| Compound | Space group | Case | observed | Theory | Remark | Result |
|---|---|---|---|---|---|---|
| Lu2O3 | Ia-3 | - | thermal conductivity = 12.2 W/(m K) (undoped), thermal conductivity = 12.6 W/(m K) (bixbyite) | r2SCAN | - | lattice thermal conductivity along the a axis at 300 K from the Boltzmann transport equation with r2SCAN 13.79 W/(m K); component of the lattice thermal conductivity tensor along b at 300 K (DFT-r2SCAN, BTE) 13.79 W/(m K); lattice thermal conductivity along [001] at 300 K obtained by solving the BTE with r2SCAN force constants 13.79 W/(m K); phonon mean free path at which the normalized cumulative κL reaches 0.5 (BTE with r2SCAN, T = 300 K) 158.1 nm; lattice contribution to the thermal conductivity at 300 K (directional average, single isotope per element, r2SCAN + BTE) 13.85 W/(m K); fractional four-phonon contribution to the inverse lifetime of heat-carrying phonons at 300 K from Boltzmann transport theory at the r2SCAN level 2.0 % |
| SrLaZnNbO6 | P1, no. 1 | - | - | PBEsol | - | E_f -2.83 eV atom⁻¹ |
| K2NaPuBr6 | P21/c, no. 14 | - | - | r2SCAN+U | - | E_f -1.98 eV atom⁻¹ |
| double perovskite NaLaMgWO6 | C2/m, no. 12 | - | - | HSE06 | - | calculated VBM–CBM gap 4.63 eV |
| GaSb3(PO4)6 | R3, no. 146 | - | - | r2SCAN | - | elastic modulus c11 139 GPa; elastic modulus c12 18.4 GPa; elastic modulus c13 53.6 GPa; elastic modulus c33 119 GPa; elastic modulus c44 58.4 GPa; elastic modulus c14 -7.9 GPa |
| Zr2MnOs3 | R-3m, no. 166 | - | - | r2SCAN | - | shortest Mn–Os bond length 2.56 Å; shortest Zr–Os bond length 3.00 Å |
| Zn5Se4S | I-4, no. 82 | temperature: 900, bands: hse06, carriers: holes, doping: 19 | - | phonons at Γ and the response to a field (r2SCAN) | - | total (electronic + ionic) dielectric constant passed to AMSET 9.3; effective PO phonon energy ħω_PO 33 meV |
| C16H11NOS | Cc | - | - | r2SCAN + SOC | - | hole-band spin splitting 0.00 meV; spin-orbit-induced spin splitting in the conduction band 0.00 meV |
| ScZr9Al2 | P4/mmm, no. 123 | - | - | r2SCAN | metallic, and in good metals electrons carry most of the heat | Pugh ratio (K/G) 1.98; longitudinal sound velocity 5.19 km/s; shear wave velocity 2.85 km/s; average sound speed v_avg 3.18 km/s; Debye temperature 338 K; κL,min 0.78 W/(m K) |
| Rb5AuF8 | I-4, no. 82 | - | - | r2SCAN | - | calculated VBM–CBM gap 2.11 eV |
| ThAu2 | P6/mmm, no. 191 | - | - | r2SCAN | - | unscreened plasma frequency 4.59 eV; root-mean-square Fermi velocity 5.90 ×10⁵ m/s; product of resistivity and mean free path 15.1 ×10⁻¹⁶ Ω m²; lowest Drude plasma frequency 4.45 eV; plasma frequency along the direction where it is highest 4.85 eV; ρλ product along the best axis 13.7 ×10⁻¹⁶ Ω m² |
| CsSmCdTe3 | Cmcm | - | - | r2SCAN+rVV10 and r2SCAN | - | αe 1.81; stabilisation energy of the electron polaron 30 meV; electron polaron effective mass 0.80 m_0; hole–LO-phonon Fröhlich coupling αh 1.68; hole polaron binding energy 28 meV; polaron effective mass mp* (holes) 0.63 m_0 |
| zincite (ZnO) | - | pair made of a substitutional S impurity at the O site and a substitutional Na impurity at the Zn site (SO–NaZn) | - | r2SCAN | - | lowest calculated energy vs. the NN pair (charge -1, separation 3.23 Å) -0.35 eV; lowest calculated energy vs. the NN pair (charge -1, separation 3.79 Å) -0.23 eV; lowest calculated energy vs. the NN pair (charge -1, separation 4.57 Å) -0.15 eV |
| InAlSSe | Pm, no. 6 | - | - | HSE06+D3(BJ) | - | calculated minimum direct energy gap 1.962 eV |
| Sr3AgSn3 | C2/m, no. 12 | - | - | r2SCAN | - | calculated VBM–CBM gap 0.00 eV |
| TiPd2 | I4/mmm, no. 139 | uniaxial [100] strain of +3% | - | EAM (force field) | - | lowest optical-branch frequency at the BZ center (negative for an imaginary mode) 152.6 cm⁻¹ |
| YAl8 | I4/mmm, no. 139 | - | - | r2SCAN | - | interband ε2 averaged over 800–2500 nm 86 |
| Sc3Zn2Sn | Cmmm, no. 65 | - | - | r2SCAN | - | average volume per atom 19.8 Å3/atom |
| V3Ni2 (101) | I4/mmm, no. 139 | 9.9 Å thin film | - | SCAN+rVV10 | doubtful: it includes the strain energy of another functional's geometry | specific surface energy 3.37 J/m² |
| TlPuSe2 | P63/mmc, no. 194 | - | - | r2SCAN+rVV10 | - | average electron effective mass 8.40 m_0 |
| BaIr2BAs | I4mm | - | - | HSE06 | - | calculated VBM–CBM gap 0.00 eV |
| Ba4AuN | Cmcm, no. 63 | - | - | r2SCAN | - | interband ε2 averaged over 800–2500 nm 17 |
| La3Ni2N3P2 | I4/mmm | - | - | r2SCAN+rVV10 | - | E_f -1.41 eV atom⁻¹ |
| Eu on top of In2AsP(001) | - | - | - | r2SCAN | - | interfacial energy per unit area (γ_int) -4.13 J/m² |
| Li2CaNiF6 | R3, no. 146 | - | - | r2SCAN+U | - | mh (∥ ab) 35 m_0; mh* (∥ c) 21 m_0 |
| IrSe2 | C2/m, no. 12 | - | - | r2SCAN | - | imaginary dielectric function ε2 (interband only) at 0.5 eV 20; imaginary dielectric function ε2 (interband only) at 0.75 eV 16; imaginary dielectric function ε2 (interband only) at 1 eV 12; imaginary dielectric function ε2 (interband only) at 1.25 eV 14; imaginary dielectric function ε2 (interband only) at 1.5 eV 15; imaginary dielectric function ε2 (interband only) at 2 eV 12 |
| MnCu4 | I4/m, no. 87 | - | - | r2SCAN | - | magnetisation μ0M 0.78 T; Fermi-level spin polarization -6 % |
| CuAl | P4/nmm, no. 129 | - | CuAl (C2/m): volume = 14.03 Å³/atom (diffraction) | r2SCAN | - | average volume per atom 13.3 Å3/atom |
| Ga2TeS2 | I41md, no. 109 | vacancy on the S sublattice (VS) | - | r2SCAN+rVV10 with HSE06 band edges | - | transition level (0/+2) above Ev 0.44 eV; transition level (0/+2) below Ec 2.57 eV; acceptor level (−1/0) above Ev 1.96 eV; acceptor level (−1/0) below Ec 1.06 eV; double acceptor level (−2/−1) above Ev 2.13 eV; double acceptor level (−2/−1) below Ec 0.88 eV |
| P4/nbm BaAl2Te4(100) on P63/mmc WSe2(0001) | - | - | - | r2SCAN+rVV10 | - | work of separation 0.193 J/m²; shortest interatomic distance across the interface 3.68 Å; dipole-induced potential shift at the interface -0.0571 eV |
| Zr2Te5S | Pm, no. 6 | - | - | HSE06+D3(BJ) | - | density of states N(E) averaged over approximately EF ± 0.4 eV 0.127 states/eV per atom |
| InSbTe3 | P21/m, no. 11 | T = 300 K | - | r2SCAN+rVV10 | - | κL along a 1.4 W/(m K); phonon thermal conductivity along b 1.6 W/(m K); LTC along the c-axis 0.46 W/(m K) |